DFT results

| Compound | Symmetry | System | Theory | Remark | Result | measured |
|---|---|---|---|---|---|---|
| Ra3SrBi2O9 | P-3m1 | - | r2SCAN | - | mean Bader basin volume (Ra) 27.4 Å³; mean Bader basin volume (Sr) 14.9 Å³; mean Bader basin volume (Bi) 12.5 Å³; mean Bader basin volume (O) 14.9 Å³ | - |
| C17H12N2 | P-1 | - | r²SCAN+rVV10 shifted to the HSE06 gap | - | refractive index at long wavelengths 1.88; electronic permittivity 3.55; refractive index at 589 nm 1.98; birefringence at long wavelengths 0.685; birefringence at 589 nm 0.853; Abbe number 11 | - |
| BaMoO3 | C2221 | - | r²SCAN+U | - | vibrational free energy (50 K) 55 meV/atom; vibrational free energy (100 K) 52 meV/atom; vibrational free energy (200 K) 38 meV/atom; vibrational free energy (298 K) 16 meV/atom; vibrational free energy (600 K) -89 meV/atom; vibrational free energy (1000 K) -285 meV/atom | - |
| WV2Re2Al | Imm2 | superlattice with 1/1 periodicity | r2SCAN | - | density 12.85 g/cm³; mean distance to the nearest neighbour 2.617 Å; lattice constant a 4.905 Å; lattice constant b 5.117 Å; lattice constant c 7.058 Å; mean distance from Re to its 6 nearest neighbours 2.520 Å | - |
| rubidium uranate | Cmmm | - | r2SCAN | - | volume 23.9 Å³ per atom | - |
| calcium fluoride | Fm-3m | La_Ca–La_Ca pair | HSE06 | - | transition level above valence band (+2/+1) 7.65 eV; transition level below conduction band (+2/+1) 1.80 eV; transition level above valence band (+1/0) 7.98 eV; transition level below conduction band (+1/0) 1.47 eV | - |
| K2PuSbTe4 | P2/m | - | r²SCAN+rVV10 | - | magnetic moment 0.62 μB per atom | - |
| Sc2MgGaC | P4/mmm | - | r2SCAN | - | wavelength (dip in reflectance) 520 nm; reflectance (dip in reflectance) 38 % | - |
| hexagonal InGaO3 | P63/mmc | point defect Re_Ga, 1 of 6 replaced | PBEsol | doubtful: the moment doesn't fit the electron count, so bands are partly filled on this k-mesh | net spin moment of the cell 3.496 μB; largest spin moment on one atom 2.474 μB | - |
| CeNiAl4 | Cmcm | - | r2SCAN | - | calculated band gap 0.00 eV | band gap = 0 eV (a metal, no gap) |
| Bi6HfO8(PO4)2 | C2 | interstitial Bi | r²SCAN with HSE06 band edges | - | transition level above valence band (+3/+2) 2.57 eV; transition level below conduction band (+3/+2) 1.54 eV; transition level above valence band (+2/+1) 2.83 eV; transition level below conduction band (+2/+1) 1.28 eV; transition level above valence band (+1/-1) 3.06 eV; transition level below conduction band (+1/-1) 1.05 eV | - |
| Y3CuO6 | P-1 | - | HSE06 | - | calculated band gap 2.26 eV | - |